monoclinic NaHg$_2$InO$_4$ (space group C2/m) by an optimally tuned hybrid (PBE-based, with a spin-orbit correction) -> offset of the lowest direct gap above the band gap, calculated with the optimally tuned hybrid 0.15 eV
blue gold (AuIn$_2$) by PBE (remark: without LO-TO splitting) -> highest optical phonon frequency at Γ 106 cm⁻¹
Ti2Ta (space group I4/mmm) by PBE -> E$_f$ 0.09 eV per atom
LiAs (space group P21/c) by G0W0 with spin-orbit coupling -> theoretical electronic band gap 1.19 eV
tetragonal LiLaSnTe (space group P4/nmm) by PBE -> magnetic moment 0.00 μ_B/atom
orthorhombic dichlorine trioxide (space group P2$_1$2$_1$2$_1$) by r²SCAN+D4 -> E$_f$ 0.13 eV per atom
orthorhombic KAg$_2$VS$_4$ (space group Ama2) by r²SCAN+rVV10 -> magnetic moment 0.00 μ_B/atom
rocksalt strontium monotelluride, under biaxial strain of -1.2% in the (110) plane by WC (remark: doubtful) -> CBM effective mass 0.33 mₑ
monoclinic zirconium trisulphide (space group P2$_1$/m) by HSE06 -> theoretical minimum direct band gap 2.03 eV [expt.: smallest direct gap 2.57 eV (ZrSe3 type, single crystal, E perpendicular to b, optical absorption)]
PdSe2 (space group C2/c) by optB86b-vdW -> magnetic moment 0.00 μ_B/atom
rhombohedral ScMoC$_2$ (space group R-3m) by r²SCAN -> D$_{calc}$ 6.17 g cm⁻³, energy relative to competing phases 17 meV per atom, E$_{coh}$ 6.67 eV per atom, density of states at the Fermi energy 0.43 per eV per atom
monoclinic K$_4$TiSiS$_6$ (space group Cm), gap: HSE06, wavelength: 589, thickness: 500 by an independent-particle absorption spectrum (r²SCAN, shifted to HSE06's gap) -> theoretical absorption onset relative to the band gap 0.16 eV, polarization-dependent absorption edge shift 0.06 eV, optical absorption coefficient α at 589 nm 0.00 per μm, theoretical maximum solar cell efficiency for a film 500 nm thick 2.5 %, refractive index at a wavelength of 589 nm 2.04, Δn(589 nm) 0.178
YPd2B2C (space group I4/mmm) by PBE -> mean atomic volume 12.8 A^3/atom
KNaThF6 (space group P-3) by PBE -> mean atomic volume 15.7 A^3/atom [expt.: volume 15.10 Å³/atom (diffraction)]
orthorhombic Sr$_4$NiAg (space group Pmc2$_1$) by r²SCAN -> theoretical electronic band gap 0.00 eV
monoclinic Tl$_2$ZnSe$_2$S$_2$ (space group C2) by optB86b-vdW -> D$_{calc}$ 6.27 g cm⁻³
AuCu3-type LuPt$_3$ by PBEsol -> mean atomic volume 16.3 A^3/atom [expt.: volume 16.33 Å³/atom (diffraction)]
rocksalt sodium fluoride (space group Fm-3m) by PBE -> hole conductivity effective mass (directional harmonic mean) 2.412 mₑ
tetragonal BaSnWN$_4$ (space group I-4) by HSE06 -> E$_f$ -0.34 eV per atom
orthorhombic Na$_2$PdP$_2$ (space group Cmcm) by HSE06 -> theoretical electronic band gap 0.81 eV
tetragonal Ga$_2$AlPSb$_2$ (space group I-4m2) by rSCAN -> hole conductivity effective mass (directional harmonic mean) 0.154 mₑ
cubic spinel cobalt ferrite by r²SCAN+U -> D$_{calc}$ 5.16 g cm⁻³ [expt.: density 5.29 g/cm³ (inverse spinel, 298 K, X-ray density)]
tetragonal ZrTaC$_2$ (space group P4/mmm) by r²SCAN -> E$_f$ -0.91 eV per atom
cubic PtBe (space group Pm-3m) by PBE -> D$_{calc}$ 14.70 g cm⁻³, energy relative to competing phases -169 meV per atom, E$_{coh}$ 5.37 eV per atom, density of states at the Fermi energy 0.45 per eV per atom
rhombohedral MnSi(BO$_3$)$_2$ (space group R-3) by r²SCAN+U -> theoretical minimum direct band gap 5.18 eV
10^20.6 cm⁻³ Nb-doped WS$_2$ from growth at 1100 °C and anion share 0.8 by our DFT code (r²SCAN) (remark: in holes, at the solubility limit) -> log10 of the maximum achievable doping in cm⁻³ 20.87
tetragonal WMoO$_6$ (space group P4mm), neutral W$_\text{Mo}$, simulation box of 32 atoms by HSE06 -> theoretical largest E$_g$ near the Fermi energy 1.311 eV, theoretical HOMO-LUMO gap 1.311 eV
orthorhombic VMnIrGa (space group Imm2) by r²SCAN -> D$_{calc}$ 11.07 g cm⁻³, E$_{coh}$ 4.89 eV per atom, density of states at the Fermi energy 0.49 per eV per atom
cubic CsLi$_3$F$_4$ (space group Pm-3m) by optB88-vdW (remark: doubtful) -> hole conductivity effective mass (directional harmonic mean) 0.977 mₑ
trigonal magnesium germanium nitride (space group P3m1), +3% biaxial strain in (0001), no Poisson relaxation by PBE+D3 -> strain energy per atom 20.93 meV per atom, average in-plane stress (tensile positive) 8.669 GPa
trigonal Gd$_2$BrCl$_3$ (space group P-3m1) by r²SCAN+rVV10 -> max. atomic moment 7.30 Bohr magnetons, net magnetization 1.16 T, energetic preference for ferromagnetism over the lowest-lying alternative ordering 0.0 meV per magnetic atom
4H-SiC, doped with 10^20.7 cm⁻³ Al, grown at 2200 °C with anion share 1 and 10^−1 bar of hydrogen, annealed at 1200 °C by VASP (PBEsol with hybrid band edges) (remark: hydrogen from H2 or its compound with the anion, whichever gives it the lower chemical potential) -> log₁₀ of the hole density in cm⁻³ 18.47, log10 of the compensating charge concentration in cm⁻³ 19.11, solid solubility as log10(atoms/cm³) 20.36, dopant chemical potential relative to saturation 0.278 eV